Q: What does r2SCAN+U give for LaVF5 in C2/c?
A: The G-modulus is 25.8 GPa, the Young's modulus of elasticity is 70.0 GPa, the Poisson's ratio (μ) is 0.36, the density ρ is 4.01 g cm⁻³, the hydrostatic bulk modulus is 80.5 GPa and the universal anisotropy is 7.8.

Task: estimate the r2SCAN+U+rVV10 result for WTl3I2Cl6 in P-1.
Answer: volume per atom 31.6 Å^3/atom

Q: What does r²SCAN give for the lanthanum cobalt germanide LaCo2Ge2 in I4/mmm?
A: The phonon cutoff frequency is 268 cm⁻¹, the phonon band centre is 169 cm⁻¹, the Debye temperature from the first moment of the phonon density of states is 324 K, the maximum phonon gap is 0 cm⁻¹, the ZPVE is 31.4 meV/atom and the specific heat at constant volume at 298 K is 0.291 J g⁻¹ K⁻¹.
In the lab, LaCo2Ge2 (I4/mmm) shows a Debye temperature of 370 K (single crystal, calorimetric, relaxation calorimetry).

Task: estimate the HSE result for a slab cut parallel to the (110) plane of barium vanadium trisulfide (BaVS3) (about 11 Å thick, with Te for the outermost S).
Answer: magnetization M 0.20 μB per atom

Task: estimate the r2SCAN with HSE06 band edges result for vanadium replacing lanthanum in rhombohedral lanthanum oxide fluoride in R-3m.
Answer: unpaired electron count at charge +2 0.00, unpaired electron count at charge +1 1, unpaired electron count at charge 0 2, unpaired electron count at charge -1 3, unpaired electron count at charge -2 4 and unpaired electron count at charge -3 3

Task: estimate the r2SCAN + spin-orbit coupling result for C8H10N6O5 in P2_1.
Answer: valence-band spin splitting 0.00 meV and magnitude of the conduction-band spin splitting 0.00 meV

Q: What does r2SCAN+D3(BJ) give for Ru substituting for Mg in wurtzite MgTe in P63mc (1 in 18)?
A: The net spin magnetic moment per cell is 2 Bohr magnetons and the largest local magnetic moment (spin contribution) is 1.415 Bohr magnetons.

Q: What does r2SCAN+U give for Cu3V2F12·12H2O in P-1?
A: The net magnetization is 0.026 T.

Task: estimate the r2SCAN with the coupling to phonons result for Sc3O2S2 in R-3m (spin-orbit: if heavy).
Answer: linear specific heat coefficient γel (r2SCAN, incl. any SOC correction) 17.48 mJ/(mol K²)

Q: What does DFT-LDA give for Ga3CuAs2Se2 in P-4m2 (remark: without LO-TO splitting)?
A: The highest phonon wavenumber at q = 0 (without LO–TO splitting) is 279 cm⁻¹.

Task: estimate the r2SCAN + spin-orbit coupling result for hole carriers in potassium lead oxide K2Pb2O3 in I2_13.
Answer: S (900 K, doping 1e+18 cm⁻³) 503 μV K⁻¹, S (900 K, doping 1e+19 cm⁻³) 308 μV K⁻¹ and S (900 K, doping 1e+20 cm⁻³) 139 μV K⁻¹

Q: What does r²SCAN give for the calcium cobalt hydride Ca2CoH5 in I4mm?
A: The energy above the ground-state hull is 21 meV/atom, the crystal binding energy relative to isolated atoms is 3.13 eV atom⁻¹ and the density ρ is 2.79 g cm⁻³.

Q: What does HSE give for fluorine at an interstitial site complexed with a germanium vacancy in zinc-blende SiGe (an ordered alloy) (remark: v_Ge–F_i(0) can rearrange into a lower defect; v_Ge–F_i can rearrange into a lower defect)?
A: The metastable ε(0/−1) − Ev is 0.01 eV and the metastable Ec − ε(0/−1) is 1.09 eV.

Task: estimate the r²SCAN result for the lanthanum cobalt copper germanide La2Co3CuGe4 in P-4m2.
Answer: logarithmic volume derivative of the magnetic moment 1.56 and hydrostatic bulk modulus 103 GPa

Q: What does r²SCAN give for the (001) surface of Ta5NbW6 in Immm (20.4 Å film)?
A: The work function Φ is 4.85 eV.

Q: What does r2SCAN+rVV10 shifted to the HSE06 gap give for Na4PoSe in P4/mmm?
A: The theoretical energy difference ΔE (absorption onset minus band gap) is 0.10 eV, the E_onset (direct absorption, α = 10/μm) is 3.52 eV, the α at 589 nm (direct transitions only) is 0.00 per μm and the ideal solar cell efficiency η (thickness L = 0.5 μm, direct absorption) is 16.6 %.

Q: What does r²SCAN give for AgNbO3 in Cmcm?
A: The energy above the ground-state hull is 25 meV/atom, the crystal binding energy relative to isolated atoms is 5.63 eV atom⁻¹ and the density ρ is 6.82 g cm⁻³.
Experimentally, AgNbO3 (phase not stated) has a density of 6.8 g/cm³ (theoretical (X-ray) density).

Task: estimate the r2SCAN+rVV10 result for the barium strontium arsenide BaSrAs in F-43m.
Answer: dNN(Ba–As) 3.30 Å and dNN(Sr–As) 3.30 Å

Q: What does r²SCAN give for the Ca-Ni-Zn compound Ca2NiZn in P2_1/m (remark: metallic, and in good metals electrons carry most of the heat)?
A: The Pugh's ratio B/G is 2.09, the P-wave velocity VP is 4.23 km s⁻¹, the speed of sound (transverse waves) is 2.29 km s⁻¹, the average acoustic velocity is 2.55 km s⁻¹, the Debye temperature (ΘD) is 264 K and the minimum phonon thermal conductivity is 0.59 W/m·K.

Task: estimate the r2SCAN+rVV10 shifted to the HSE06 gap result for C13H17N3O4 in P-1.
Answer: long-wavelength limit of the optical refractive index n∞ 1.68, clamped-ion dielectric permittivity ε(∞) 2.82, 589 nm refractive index 1.71, long-wavelength refractive-index anisotropy 0.119, birefringence (λ = 589 nm) 0.131 and Abbe number 29

Task: estimate the r²SCAN result for the Zr-Pd-Zn compound Zr2PdZn2 in P4/mbm.
Answer: number of 4d electrons per zirconium atom in filled states 3.3, mean energy of the filled zirconium 4d states measured from the Fermi level -1.62 eV, number of 4d electrons per palladium atom in filled states 9.3, mean energy of the filled palladium 4d states measured from the Fermi level -3.10 eV, number of 3d electrons per zinc atom in filled states 9.9 and mean energy of the filled zinc 3d states measured from the Fermi level -7.20 eV

Q: What does r²SCAN give for spinel cadmium indium oxide in Fd-3m?
A: The principal component of the electric field gradient at the cadmium site is 0.00 ×10²¹ V/m², the principal component of the electric field gradient at the indium site is -5.04 ×10²¹ V/m², the indium electric field gradient (EFG) asymmetry parameter is 0.00, the magnitude of CQ(In) is 94.1 MHz, the highest pure quadrupole resonance frequency of indium is 15.7 MHz and the principal component of the electric field gradient at the oxygen site is 1.42 ×10²¹ V/m².

Task: estimate the r²SCAN result for the indium rhodium telluride InRh3Te5 in P2/m.
Answer: density of electronic states at εF 0.39 per eV per atom

Task: estimate the r2SCAN + spin-orbit coupling result for hole carriers in zirconium(IV) oxide (ZrO2) in Pca2_1.
Answer: S (300 K, doping 1e+18 cm⁻³) 621 μV K⁻¹, S (300 K, doping 1e+19 cm⁻³) 424 μV K⁻¹, S (300 K, doping 1e+20 cm⁻³) 236 μV K⁻¹ and S (300 K, doping 1e+21 cm⁻³) 111 μV K⁻¹